Simulation summary

1. half-Heusler HfCoSb in F-43m: HSE06 shear modulus (isotropic average) 94.8 GPa, aggregate Young's modulus 237 GPa, ν_iso 0.250, C11 310 GPa, C12 81.4 GPa, C13 81.4 GPa; vs expt.: Young's modulus = 192 GPa (sound velocities)
2. skutterudite CoAs3 in Im-3: HSE06 shear modulus (isotropic average) 101 GPa, aggregate Young's modulus 239 GPa, ν_iso 0.182, C11 278 GPa, C12 48.6 GPa, C13 48.6 GPa
3. PbF2 in #225: SCAN shear modulus (isotropic average) 25.2 GPa, aggregate Young's modulus 68.5 GPa, ν_iso 0.359, C11 117 GPa, C12 63.2 GPa, C13 63.2 GPa; vs expt.: shear modulus = 22.43 GPa (fluorite, single crystal, 298 K, Hill average of single-crystal constants, resonance), Young's modulus = 60.6 GPa (β), Poisson's ratio = 0.334 (fluorite, single crystal, 298 K, Hill average of single-crystal constants, resonance), C11 = 88.8 GPa (fluorite, single crystal), C12 = 47.2 GPa (cubic, single crystal, 300 K)
4. galena (PbS) in Fm-3m: PBEsol shear modulus (isotropic average) 32.9 GPa, aggregate Young's modulus 83.5 GPa, ν_iso 0.269, C11 149 GPa, C12 15.7 GPa, C13 15.7 GPa; vs expt.: shear modulus = 33 GPa (cubic, 293 K, polycrystal average from single-crystal data), Young's modulus = 70.2 GPa (300 K, ultrasonic pulse-echo), Poisson's ratio = 0.276 (isotropic average of measured elastic constants), C11 = 127 GPa (galena, single crystal, 298 K), C12 = 28.9 GPa (galena, 298 K)
5. zinc-blende GaP in F-43m: revPBE shear modulus (isotropic average) 50.2 GPa, aggregate Young's modulus 122 GPa, ν_iso 0.219, C11 120 GPa, C12 48.6 GPa, C13 48.6 GPa; vs expt.: shear modulus = 56.5 GPa, Young's modulus = 142 GPa, Poisson's ratio = 0.244 (isotropic average of measured elastic constants), C11 = 138.2 GPa (single crystal, 300 K), C12 = 62.53 GPa (single crystal, 300 K)
6. coloradoite (HgTe): PBE+D3 shear modulus (isotropic average) 12.3 GPa, aggregate Young's modulus 33.6 GPa, ν_iso 0.359, C11 48.6 GPa, C12 35.4 GPa, C13 35.4 GPa; vs expt.: shear modulus = 14.7 GPa, Young's modulus = 39.4 GPa (290 K, Hill average from single-crystal stiffnesses), Poisson's ratio = 0.344 (isotropic average of measured elastic constants), C11 = 54.8 GPa (zincblende, 290 K), C12 = 38.1 GPa (zincblende, 290 K)
7. half-Heusler TiNiSn: optB88-vdW shear modulus (isotropic average) 67.1 GPa, aggregate Young's modulus 171 GPa, ν_iso 0.274, C11 220 GPa, C12 79.2 GPa, C13 79.2 GPa; vs expt.: shear modulus = 67.5 GPa (half-Heusler, isotropic polycrystal, printed as c44, RUS), Young's modulus = 171.6 GPa (half-Heusler, polycrystal, hot-pressed, RUS), Poisson's ratio = 0.271 (half-Heusler, polycrystal, RUS)
8. orthorhombic K2SO4: AM05 shear modulus (isotropic average) 12.1 GPa, aggregate Young's modulus 31.1 GPa, ν_iso 0.291, C11 45.1 GPa, C12 16.4 GPa, C13 15.1 GPa; vs expt.: shear modulus = 17.4 GPa, Young's modulus = 44.1 GPa, Poisson's ratio = 0.27
9. rutile FeF2: PBE shear modulus (isotropic average) 31.6 GPa, aggregate Young's modulus 85.4 GPa, ν_iso 0.351, C11 113 GPa, C12 83.9 GPa, C13 79.7 GPa; vs expt.: C11 = 121.1 GPa (298 K), C12 = 98.72 GPa (1.5 K), C13 = 88.81 GPa (298 K)
10. EuIrGe3 in #107: revPBE shear modulus (isotropic average) 40.7 GPa, aggregate Young's modulus 106 GPa, ν_iso 0.298, C11 152 GPa, C12 43.3 GPa, C13 61.4 GPa
11. A-La2O3: r²SCAN shear modulus (isotropic average) 42.7 GPa, aggregate Young's modulus 115 GPa, ν_iso 0.343, C11 212 GPa, C12 127 GPa, C13 85.1 GPa
12. chalcopyrite ZnSnAs2: MS2 shear modulus (isotropic average) 33.6 GPa, aggregate Young's modulus 85.1 GPa, ν_iso 0.266, C11 89.3 GPa, C12 46.3 GPa, C13 45.8 GPa; vs expt.: Young's modulus = 98 GPa
13. ZrW2O8 in #198: r2SCAN+D3 (remark: D3 may have made this false) shear modulus (isotropic average) 31.6 GPa, aggregate Young's modulus 85.8 GPa, ν_iso 0.356, C11 155 GPa, C12 72.1 GPa, C13 72.1 GPa; vs expt.: C11 = 128.4 GPa (alpha, cubic, 300 K, resonant ultrasound), C12 = 75.5 GPa (0 K, resonant ultrasound)
14. BaSO4 in Pnma: r2SCAN0 shear modulus (isotropic average) 21.2 GPa, aggregate Young's modulus 56.8 GPa, ν_iso 0.342, C11 99.7 GPa, C12 53.2 GPa, C13 35.8 GPa; vs expt.: shear modulus = 23.2 GPa (barite, single crystal, 298 K, isotropic aggregate value), Young's modulus = 57.8 GPa (barite, polycrystal, natural massive barite), Poisson's ratio = 0.31 (barite, isotropic polycrystal average)
15. orthorhombic InVO4: r2SCAN0 shear modulus (isotropic average) 49.3 GPa, aggregate Young's modulus 126 GPa, ν_iso 0.281, C11 236 GPa, C12 76.2 GPa, C13 84.5 GPa
16. Ni31Si12 in P321: RPBE shear modulus (isotropic average) 63.8 GPa, aggregate Young's modulus 172 GPa, ν_iso 0.345, C11 280 GPa, C12 150 GPa, C13 132 GPa; vs expt.: Ni31Si12 (P321): Young's modulus = 177 GPa (average for polycrystalline thin film)
17. chalcopyrite CdGeAs2: rev-vdW-DF2 shear modulus (isotropic average) 27.0 GPa, aggregate Young's modulus 69.6 GPa, ν_iso 0.289, C11 81.6 GPa, C12 42.4 GPa, C13 44.0 GPa; vs expt.: shear modulus = 29.5 GPa, Young's modulus = 76.2 GPa, Poisson's ratio = 0.315, C11 = 94.5 GPa (tetragonal, single crystal, 298 K), C12 = 59.6 GPa (chalcopyrite, single crystal, 290 K, ultrasonic wave velocity), C13 = 59.7 GPa (tetragonal, single crystal, 298 K)